Simulation summary

## a-SiCN:H (27 at.% Si, 48 at.% C, 10 at.% N and 15 at.% H, 2.221 g/cc)
r2SCAN+rVV10 results
remark: a learned potential made the glass; this method failed its lab check; its conductivities tend to be low
κ$_{AF}$(300 K): 0.949 W/mK
D$_{th}$ at room temperature: 0.523 mm²/s

## Mn3B2 [P4/mbm]
r2SCAN results
zz component of the B electric-field-gradient tensor in its principal axis system: -0.23 ×10²¹ V/m²
quadrupole asymmetry parameter for boron: 0.25
size of the B NMR quadrupolar coupling C$_Q$: 0.226 MHz
max. NQR freq. (B): 0.114 MHz

## (100)-oriented GaPSbSr$_2$ surface [#11], 20.9 Å film
r2SCAN results
remark: doubtful: the cells may differ in a second way, such as a distortion that only some of them made, so their differences needn't come from the stated change
specific surface energy: 0.34 J/m2

## MgMoO$_4$ (magnesium molybdate) [#2]
DD-r2SCANH with spin-orbit coupling results
computed band-gap energy: 8.17 eV
lab value: MgMoO4 (C2/m): band gap 4.97 eV (single crystal, optical absorption edge)

## Ag$_3$PS$_4$ (silver orthothiophosphate) [#31], +0.5% biaxial strain in the (001) plane
PBEsol results
computed band-gap energy: 0.98 eV
lab value: unstrained Ag3PS4 (Pmn21): band gap 2.43 eV (powder, diffuse reflectance)

## tetragonal CuGaTe$_2$(103)/tetragonal AgInS$_2$(103) interface
HSE06 results
remark: not checked against measurements
valence band step from AgInS$_2$ to CuGaTe$_2$: 1.10 eV
conduction band step from AgInS$_2$ to CuGaTe$_2$: 0.85 eV

## Cu$_3$La$_4$O$_4$S$_4$ [#121]
r2SCAN results
width of the hyperbolic frequency range: 0.13 eV
avg. Im ε$_{inter}$ for λ from 800 to 2500 nm: 0.26

## GaInLi$_2$Te$_4$ [#82]
an optimally tuned hybrid (PBE-based) results
tuned short-range Fock exchange fraction α: 35.1 %
WF spread Ω for the orbital used to tune the hybrid: 2.89 Å²

## SrLaGa [Cmcm]
r2SCAN results
rigidity modulus: 15.9 GPa
modulus of elasticity: 38.8 GPa
negative ratio of transverse to axial strain: 0.22
ρ$_{calc}$: 4.41 g cm⁻³
bulk modulus −V(∂P/∂V): 22.7 GPa
universal elastic anisotropy index: 0.52

## β-Ga2O3 [C2/m], Fe on Ga's site next to S on O's site
HSE06 results
remark: Fe_Ga–S_O(+5) may not be converged; the host may rearrange around Fe_Ga–S_O(+5)
net spin moment at charge +5: 4 μB

## Cu$_2$In$_2$MgS$_5$ [#8]
HSE06 results
computed band-gap energy: 1.24 eV

## Ga$_2$MnS$_2$Se$_2$ [#1]
r2SCAN results
average volume per atom: 23.5 Å3/atom

## CdZnSi2As4 [I-4]
r2SCAN results
average second-order on-site IFC of Cd atoms: 105 N/m
average second-order on-site IFC of Zn atoms: 92 N/m
average second-order on-site IFC of Si atoms: 204 N/m
average second-order on-site IFC of As atoms: 175 N/m

## K$_2$Se$_6$Sn$_2$Zn [#130]
r2SCAN+rVV10, corrected for spin-orbit coupling results
computed E$_g$^dir: 1.83 eV

## Nb$_5$P$_4$ [#87]
r2SCAN results
reflectance (λ = 450 nm): 44 %
reflectance (λ = 550 nm): 46 %
reflectance (λ = 633 nm): 51 %
reflectance (λ = 650 nm): 53 %

## AlO$_6$Y$_3$ [#36], at 600 K
r2SCAN results
50% thermal conductivity accumulation frequency at 100 nm grain size: 78 1/cm
90% thermal conductivity accumulation frequency at 100 nm grain size: 328 1/cm